DFT results

crystal & space group & case & functional & result & measured \\
\hline
GaAl2BN4 & I-42m & - & PBEsol & lattice constant a 4.243 Å; lattice constant c 8.319 Å; density 4.224 g/cm³; mean distance to the nearest neighbour 1.722 Å; shortest distance from Ga to its first shell of neighbours 1.972 Å; longest distance from Ga to its first shell of neighbours 1.972 Å & - \\
tetragonal GeO2 & - & - & PBEsol & lattice constant a 4.431 Å; lattice constant c 2.886 Å; density 6.134 g/cm³; mean distance to the nearest neighbour 1.885 Å; mean distance from Ge to its 6 nearest neighbours 1.897 Å & a = 4.397, c = 2.862 Å (rutile type), density = 6.239 g/cm³ (α, tetragonal, 293 K) \\
Li3Sb & Fm-3m & - & PBEsol & lattice constant a 6.492 Å; density 3.461 g/cm³; mean distance to the nearest neighbour 2.811 Å & a = 6.572 Å (β, BiF3 type), density = 3.29 g/cm³ (β) \\
rhombohedral B2PSb & R3m, rhombohedral & +3% uniaxial strain along [0001] & PBEsol & lattice constant a 3.441 Å; lattice constant c 17.50 Å; density 4.840 g/cm³; mean distance to the nearest neighbour 2.046 Å; shortest distance from B to its first shell of neighbours 1.959 Å; longest distance from B to its first shell of neighbours 2.341 Å & - \\
B4 ZnO & - & at 12 GPa & PBEsol & lattice constant a 3.157 Å; lattice constant c 5.096 Å; density 6.144 g/cm³; mean distance to the nearest neighbour 1.924 Å; shortest distance from Zn to its first shell of neighbours 1.924 Å; longest distance from Zn to its first shell of neighbours 1.931 Å & ZnO (P63mc) at ambient pressure: density = 5.606 g/cm³ (bulk); ZnO (zincite, P63mc) at ambient pressure: a = 3.25, c = 5.19 Å \\
cubic HfPtSi & F-43m, cubic & -0.75% biaxial strain in the (111) plane & PBEsol & lattice constant a 6.032 Å; density 12.16 g/cm³; mean distance to the nearest neighbour 2.605 Å; shortest distance from Si to its first shell of neighbours 2.603 Å; longest distance from Si to its first shell of neighbours 2.637 Å; strain normal to the (111) plane 0.638 % & - \\
tetragonal MoGaAs & I4mm, tetragonal & Pb(Mo) center, 20% Pb & PBEsol & lattice constant a 3.408 Å; lattice constant c 8.493 Å; mean distance from the doped site to its 14 nearest neighbours 3.097 Å; change in volume per atom 9.799 % & - \\
calcite CaCO3 & R-3c & +3% uniaxial strain along [0001] & PBEsol & lattice constant a 4.967 Å; lattice constant c 17.36 Å; density 2.688 g/cm³; mean distance to the nearest neighbour 1.508 Å; shortest distance from O to its first shell of neighbours 1.295 Å; longest distance from O to its first shell of neighbours 1.295 Å & unstrained CaCO3 (calcite, R-3c): a = 5.019 Å (natural grey vein calcite, minor impurities), density = 2.71 g/cm³ (at STP) \\
orthorhombic SnGeSi2O8 & Pmmm, orthorhombic & +1.6% uniaxial strain along [010] & PBEsol & lattice constant a 2.853 Å; lattice constant b 6.364 Å; lattice constant c 6.289 Å; density 5.460 g/cm³; mean distance to the nearest neighbour 1.847 Å; shortest distance from O to its first shell of neighbours 1.809 Å & - \\
antifluorite Na2Se & Fm-3m, cubic & - & PBEsol & lattice constant a 6.778 Å; density 2.665 g/cm³; mean distance to the nearest neighbour 2.935 Å; mean distance from Na to its 4 nearest neighbours 2.935 Å & a = 6.81 Å (fluorite, X-ray diffraction), density = 2.625 g/cm³ (C1) \\
B2 NiAl & - & at 2 GPa & PBEsol & lattice constant a 2.852 Å; density 6.133 g/cm³; mean distance to the nearest neighbour 2.470 Å; shortest distance from Ni to its first shell of neighbours 2.470 Å; longest distance from Ni to its first shell of neighbours 2.470 Å; change in volume -1.119 % & NiAl (B2 (CsCl type), Pm-3m) at ambient pressure: a = 2.887 Å (stoichiometric); NiAl (Pm-3m) at ambient pressure: density = 5.88 g/cm³ \\
hcp Mg & P63/mmc & - & r2SCAN & lattice constant a 3.182 Å; lattice constant c 5.115 Å; density 1.800 g/cm³; mean distance to the nearest neighbour 3.149 Å; mean distance from Mg to its 12 nearest neighbours 3.166 Å & a = 3.21, c = 5.21 Å (hcp, 298 K), density = 1.74 g/cm³ (hex) \\
Mg2Si & Fm-3m & +0.8% uniaxial strain along [111] & PBEsol & lattice constant a 6.335 Å; density 2.004 g/cm³; mean distance to the nearest neighbour 2.738 Å; shortest distance from Mg to its first shell of neighbours 2.738 Å; longest distance from Mg to its first shell of neighbours 2.757 Å; mean transverse strain -0.119 % & unstrained Mg2Si (Fm-3m): a = 6.351 Å; unstrained Mg2Si (cubic, Fm-3m): density = 1.94 g/cm³ (298 K) \\
w-BN & P63mc & - & PBEsol & lattice constant a 2.542 Å; lattice constant c 4.205 Å; density 3.502 g/cm³; mean distance to the nearest neighbour 1.560 Å & a = 2.55, c = 4.215 Å (wurtzite (B4), X-ray powder diffraction), density = 3.48 g/cm³ (wurtzite, 300 K) \\
BaGe & Cmcm & - & PBEsol & lattice constant a 4.989 Å; lattice constant b 11.94 Å; lattice constant c 4.241 Å; density 5.519 g/cm³; mean distance to the nearest neighbour 3.004 Å & a = 5.062, b = 11.954, c = 4.301 Å (X-ray diffraction, on the paper's own axes) \\
pyrite PdSe2 & - & Au(Pd) center, 1 in 8 & PBEsol & lattice constant a 6.187 Å; mean distance from the doped site to its 6 nearest neighbours 2.680 Å; change in volume per atom 1.683 % & - \\